Computed values

According to the RPA on the volume (on PBEsol's orbitals), Na2MgGeO4 [Pc] has a volume in the random-phase approximation of 13.41 Å³ per atom.
According to HSE06, BaSr2Ag3P3 [P63/mcm] has a theoretical bandgap of 1.0 eV.
According to r²SCAN, hexagonal Al3BeMg3Si2 [P-62m] has a r2SCAN square-wire resistivity ρ (w = 8 nm, T = 300 K) of 42.0 μΩ-cm.
According to PBEsol, of the electrons alone, at long wavelengths, SrLa4Ti4O15 [P321] has a refractive index of 2.488 and an optical birefringence of 0.103.
As measured, SnS2 (P-3m1) has a cohesive energy of 3.49 eV per atom (heats of formation). As measured, SnS2 (hexagonal, P-3m1) has a density of 4.51 g/cm³. According to r²SCAN, tetragonal SnS2 (stannic sulfide) [I-4] has a density of 2.43 g cm⁻³ and a cohesive energy per atom of 3.44 eV per atom.
At the r²SCAN level, GdCo2Si2 [I4/mmm] shows a modulus of rigidity (G) of 105.1 GPa and a Young's modulus (Y) of 256 GPa.
At the MACE-MPA-0 (machine-learned potential) level, monoclinic MnCr3As4 [P2/m] (remark: without LO-TO splitting) shows a top zone-centre optical mode of 259 1/cm.
At the r2SCAN+rVV10 level, triclinic NbWO7Cl [P-1] shows a net spin moment of 0.0 Bohr magnetons per atom.
In the lab, Rb2SnCl6 (Fm-3m) at ambient pressure shows a highest zone-centre phonon of 318.2 cm⁻¹ (single crystal, 295 K, Raman). According to PBEsol, vacancy-ordered double perovskite rubidium hexachlorostannate(IV) (at 2 gigapascals) (remark: without LO-TO splitting) has a top zone-centre optical mode of 319 1/cm.
Experiment gives HfO2 (phase not stated) an electronic permittivity of 4 (from refractive index squared) and a refractive index of 2.08 (at 480 nm). According to PBEsol, HfO2 [P42/nmc] has an ε∞ (isotropic average) of 5.134, a mean long-wavelength refractive index of 2.266 and a linear birefringence (e-ray index minus o-ray index) of -0.105.
According to r2SCAN+rVV10, monoclinic AuNaCl2 [C2/m] has a density of 4.87 g cm⁻³ and a cohesive energy per atom of 3.07 eV per atom.
According to LDA, trigonal AlCuPt [P3m1] has a cell volume per atom of 14 Å³ per atom.
According to MACE-MPA-0 (machine-learned potential), rhombohedral SnAu5 [R32] (+1.6% uniaxial deformation along [0001]) has a strain energy Es of 0.415 meV atom⁻¹ and a σ (uniaxial, tension positive) of 0.422 GPa.
According to r²SCAN, rhombohedral AuKTe [R32] has a density of 6.00 g cm⁻³.
At the r²SCAN level, CaLa2Ag2 [P4/mbm] shows a cell volume per atom of 30 Å³ per atom.
According to r2SCAN+rVV10, PdAu2Cl4 [C2/m] has a density of 6.55 g cm⁻³ and a cohesive energy per atom of 2.94 eV per atom.
At the PBE level, hexagonal Mg5B [P6/mmm] shows a cell volume per atom of 21 Å³ per atom.
According to r2SCAN+U, monoclinic FeVO5P [C2/c] has a density of 4.04 g cm⁻³.
According to r²SCAN, orthorhombic Al3GaO6 [Pna2_1] (nonmagnetic calculation) has a density of 4.41 g cm⁻³ and a cohesive energy per atom of 6.05 eV per atom.
According to r²SCAN, triclinic Al7ScMg5Si5N18 [P1] (remark: without LO-TO splitting) has a top zone-centre optical mode of 958 1/cm.
When unstrained InN (P63mc) is measured, the volume is 15.39 Å³/atom (diffraction). At the PBE+D4 level, InN (indium mononitride) (-1% uniaxial deformation along [0001]) shows a cell volume per atom of 16 Å³ per atom.
According to HSE06@PBE, SrMg2Sb2 [P-3m1] (-1% biaxial strain in the (0001) plane) has a theoretical bandgap of 1.5 eV.
At the r²SCAN level, GdThIr2H4 [Amm2] (remark: the magnetic order is undecided) shows a maximum magnetic moment on an individual atom of 6.92 Bohr magnetons, a magnetization of 0.00 T, an abs(P(EF)) of 0.0 % and an E(lowest non-FM order) − E(FM) of -2.3 meV per magnetic atom.
At the PBEsol+DMFT at 600 K level, rhombohedral Ru2K3O8 [R-3m] (double counting: following, kelvin: 600) shows a minimum of the magnetic-ion character at the VBM and at the CBM (DMFT, 0 if gapless or if the gap is set by a wide band) of 0.0 %.